{"compound": "trigonal Ge2Te5V2", "space_group": "P-3m1", "method": "HSEsol", "net spin moment [Bohr magnetons per atom]": 0.5}
{"compound": "Ba2AuTl", "space_group": "Fm-3m", "method": "PBEsol with the coupling to phonons", "Sommerfeld coefficient [mJ/(mol K²)]": 10.88}
{"compound": "orthorhombic BaGe2Ni2", "space_group": "Pnma", "method": "r2SCAN+rVV10", "cell volume per atom [A^3/atom]": 20}
{"compound": "rhombohedral La3Li3Sb4", "space_group": "R-3m", "method": "r²SCAN", "theoretical Eg^dir [eV]": 0.61}
{"compound": "orthorhombic AgLi3S2", "space_group": "Ibam", "system": "gap: HSE06, wavelength: 589, thickness: 500", "method": "r2SCAN+rVV10 with independent particles and HSE06's gap, at long wavelengths", "static refractive index in the independent-particle approximation": 2.18, "IPA birefringence Δn(0) in the static limit": 0.014}
{"compound": "SrMgO2", "space_group": "Pnma", "system": "(001) surface, 5.7 Å film", "method": "r²SCAN", "remark": "doubtful: it includes the strain energy of another functional's geometry", "surface energy per unit area [J/m2]": 1.1}
{"compound": "orthorhombic KNbS3", "space_group": "Cmc21", "system": "gap: HSE06, wavelength: 589, thickness: 500", "method": "an independent-particle absorption spectrum (r2SCAN, shifted to HSE06's gap)", "theoretical absorption onset relative to the band gap [eV]": 0.30, "polarization anisotropy of the absorption onset [eV]": 1.20, "absorption coefficient at 589 nm [per μm]": 13.68, "maximum theoretical power conversion efficiency (PCE) of a solar absorber layer 500 nm thick [%]": 24.0}
{"compound": "1T-HfTe2", "method": "r2SCAN+D4", "exfoliation energy [meV Å⁻²]": 14.9}
{"compound": "cubic InTe", "space_group": "Fm-3m", "system": "at p = 3 GPa", "method": "GGA-PBEsol", "remark": "without LO-TO splitting", "highest optical phonon frequency at Γ [1/cm]": 105}
{"compound": "tetragonal O6Pb2SnTi", "space_group": "P4/mmm", "method": "PBE0", "theoretical minimum direct band gap [eV]": 3.769}
{"compound": "2H delafossite AgCoO2", "method": "GW (G0W0 from PBE)", "theoretical minimum direct band gap [eV]": 0.889}
{"compound": "cubic perovskite H3KMg", "system": "-0.75% [111] uniaxial strain", "method": "PBEsol on HSE06 bands + spin-orbit coupling", "300 K electron mobility averaged over x, y and z [cm²/Vs]": 929.4, "μn (∥ stress, 300 K) [cm²/Vs]": 943.1, "mean electron mobility transverse to the applied stress at 300 K [cm²/Vs]": 922.5, "μp at 300 K (isotropic average) [cm²/Vs]": 213.5, "hole mobility along the stress direction at 300 K [cm²/Vs]": 216.7, "mean hole mobility transverse to the applied stress at 300 K [cm²/Vs]": 211.9}
{"compound": "trigonal Au3Cs2Zn3", "space_group": "P3m1", "method": "r2SCAN+rVV10", "spin polarization of the current (negative for minority spin) [%]": 0.0, "RMS Fermi velocity vF,rms [10⁵ m/s]": 8.05, "lowest intraband plasma frequency over all polarization directions [eV]": 1.25, "electron mean free path–resistivity product λρ_0 [10⁻¹⁶ Ω m²]": 25.7, "resistivity times electron mean free path along the axis where the product is smallest [10⁻¹⁶ Ω m²]": 18.1, "worst-axis ρλ product [10⁻¹⁶ Ω m²]": 148.0}
{"compound": "tetragonal CdCoF4", "space_group": "P4/mmm", "method": "r²SCAN", "remark": "doubtful: it includes the strain energy of another functional's geometry", "formation energy [eV atom⁻¹]": -2.3}
{"compound": "CuAlTe2", "space_group": "I-42d", "method": "PET-OMAD-S (machine-learned potential)", "formation energy [eV atom⁻¹]": -0.3}
{"compound": "β-InSe", "method": "vdW-DF3-opt2", "cell volume per atom [A^3/atom]": 30}
{"compound": "hexagonal BeNaSb", "space_group": "P63/mmc", "method": "r²SCAN", "formation energy [eV atom⁻¹]": -0.3}
{"compound": "Ti3V2Ir2Si", "space_group": "P-4m2", "method": "GGA-PBE", "D_calc [g/cm^3]": 9.41, "decomposition energy (negative if stable) [meV atom⁻¹]": 144, "cohesive energy (E_coh) [eV atom⁻¹]": 6.30, "D(EF) [per eV per atom]": 0.63}
{"compound": "tetragonal BeK2SnTe4", "space_group": "I-42m", "method": "r²SCAN", "D_calc [g/cm^3]": 4.55, "decomposition energy (negative if stable) [meV atom⁻¹]": 29, "cohesive energy (E_coh) [eV atom⁻¹]": 2.95}
{"compound": "alpha-B2Mo", "method": "GGA-PBEsol", "lowest zone-center optical phonon frequency (negative if imaginary) [1/cm]": 294.8}
{"compound": "body-centered cubic Mo (111)", "system": "8.1 Å slab", "method": "GGA-PBE", "workfunction [eV]": 4.0, "experimental value": "work function = 4.4 eV (single crystal, (111) face, thermionic emission)"}
{"compound": "triclinic CrMoO7V", "space_group": "P-1", "method": "r²SCAN", "maximum on-site magnetic moment [μ_B]": 2.29, "saturation magnetic polarisation Js [T]": 0.00, "energy of the lowest non-ferromagnetic order relative to the ferromagnetic state [meV per magnetic atom]": -7}
{"compound": "hexagonal Be2Ir3La", "space_group": "P6/mmm", "system": "ISPIN = 1", "method": "r²SCAN", "formation energy [eV atom⁻¹]": -0.7}
{"compound": "rhombohedral Co2MnO4Zn", "space_group": "R-3m", "method": "r2SCAN+U+rVV10", "cell volume per atom [A^3/atom]": 10}